DFT results

Compound	Symmetry	Case	Method	Remark	Result	expt.
yttrium disulfide	P2₁/c, No. 14	temperature: 300 K	r2SCAN meta-GGA	-	heat-carrier mean free path (median) 13 nm; median velocity of the phonons responsible for heat conduction 2.8 km/s; median τph (heat carriers) 4.5 ps	-
Al₂SeSCl₂	Pm, No. 6	-	G0W0+BSE	-	binding energy of the first direct exciton 0.540 eV; R at 589 nm 11.04 %; refractive index at 589 nm 1.995	-
V0.625Sn0.375O2	Cmmm	random alloy	HSE06 hybrid DFT	The cell didn't keep the structure that is given, since the atoms of one kind of site moved 0.21 Å together, so its values are those of a distorted form	computed energy band gap 2.31 eV	-
CrAu₈Zn₂	C2/m, No. 12	-	r2SCAN meta-GGA	-	magnetization 0.26 T; spin polarization of the density of states at the Fermi level 23 %	-
Ra₂GdUO₆	Fm3̄m, No. 225	-	r2SCAN+U	-	magnetic moment per atom 0.00 μ_B/atom	-
Heusler Rh₂MnSn	Fm3̄m, No. 225	(100) surface, terminated by half a layer of MnSn over 2 Rh	r2SCAN meta-GGA	-	WF 4.05 eV	-
Eu₃NbN₄	Fmm2, No. 42	-	HSE06 hybrid DFT	-	computed energy gap for one spin direction 2.98 eV	-
EuNi₅In	R3̄m, No. 166	-	r2SCAN meta-GGA	-	rigidity modulus 53.0 GPa; E 140 GPa; negative ratio of transverse to axial strain 0.32; ρ_calc 9.18 g cm⁻³; bulk modulus 128 GPa; Ranganathan–Ostoja-Starzewski anisotropy index 0.23	-
RuSi₂	Cmce, No. 64	-	r2SCAN meta-GGA	-	computed energy band gap 0.78 eV	-
La₃PuO₇	Cmcm, No. 63	-	r2SCAN+U	-	Pu–O nearest-neighbor distance 2.11 angstrom; La–O nearest-neighbor distance 2.35 angstrom	-
CmAt₂	R3m, No. 160	-	r2SCAN+rVV10 shifted to the HSE06 gap	-	static refractive index n(0) 2.78; high-frequency dielectric constant 7.71; refractive index at 589 nm 2.97; zero-frequency electronic birefringence Δn(0) 0.300; optical anisotropy Δn (589 nm) 0.587; lowest photon energy with direct absorption coefficient α_dir ≥ 1 μm⁻¹ 1.60 eV	-
cadmium diphosphide	Pna2₁, No. 33	+1% (100) biaxial strain	HSE06 hybrid DFT	-	computed direct band gap 2.328 eV; mh* (harmonic average over directions) 0.587 m_e; E_strained − E_unstrained 1.223 meV per atom; average in-plane normal stress (+ tensile, − compressive) 0.981 GPa	unstrained CdP2 (P43212): band gap = 2.02 eV (single crystal, 293 K)
Hg2Ge2AsP3	C2	-	r2SCAN meta-GGA	-	Ge–P nearest-neighbor distance 2.34 angstrom; Ge–As nearest-neighbor distance 2.43 angstrom; Hg–P nearest-neighbor distance 2.54 angstrom	-
YTiSi₂O₇	C2, No. 5	-	r2SCAN+U	-	electric field gradient Vzz at Si 2.43 ×10²¹ V/m²; Si quadrupolar asymmetry parameter ηQ 0.75	-
glycine sodium nitrate	Cc, No. 9	-	r2SCAN meta-GGA	-	mean Bader basin volume V_Bader of Na 8.7 Å^3; mean Bader basin volume V_Bader of C 6.7 Å^3; mean Bader basin volume V_Bader of O 16.9 Å^3; mean Bader basin volume V_Bader of N 9.7 Å^3; mean Bader basin volume V_Bader of H 3.9 Å^3	-
Ca₂CuCoN₂	Pmmm, No. 47	temperature: 300 K	r2SCAN meta-GGA	-	median group speed of heat-carrying modes in the direction of poorest heat conduction 2.0 km/s; median τph (heat carriers, lowest-κ direction) 16 ps	-
CoNi3	P63/mmc	-	OFR2	-	enthalpy of formation 0.02 eV per atom	-
SrPdF4	I4/mcm	(112) surface, ending in F over 2 F, from the bulk band edges	r2SCAN meta-GGA	-	surface ionization potential (IP) 6.83 eV	-
NaCrF₄	P2₁/c, No. 14	temperature: 300 K	r2SCAN+U	-	third-order force as a percentage of the second-order force for classical thermal displacements 19; percent 4-phonon contribution to τ⁻¹ of heat-carrying phonons 17; percent of lattice heat conduction due to interband phonon tunneling 27	-
Bi₂Te₃/GeH heterobilayer	-	-	r2SCAN+rVV10	unreliable, as it has next to no gap	interface binding energy 8.46 meV/Å^2; interface spacing 2.873 angstrom; interface dipole energy 0.007 eV	-
Na3Cr3VSe8	R-3m	-	r2SCAN meta-GGA	-	current spin polarization 99 %	-
NbCo₂Ge	Fm3̄m, No. 225	-	r2SCAN meta-GGA	-	density of states within about 0.2 eV of the Fermi energy 0.363 states/eV per atom; mean Fermi velocity ⟨vF⟩ 4.004 10⁵ m/s; spin polarisation in the vicinity of the Fermi level 80.04 %; highest spin magnetic moment among all atomic sites 1.405 μB	-
FePt2Cu	I4/mmm	-	r2SCAN meta-GGA	-	computed energy gap including spin-orbit interaction 0.00 eV	-
SrYZn₂	P4/mmm, No. 123	-	r2SCAN meta-GGA	-	intraband plasma frequency 3.91 eV; Fermi-surface rms average of vF 4.93 ×10⁵ m/s; figure of merit ρ0λ 18.0 ×10⁻¹⁶ Ω m²; minimum plasma energy ħω_p 3.58 eV; highest plasma frequency ωp in any direction 4.50 eV; product of bulk resistivity and mean free path (ρ0λ) along the optimal axis 14.0 ×10⁻¹⁶ Ω m²	-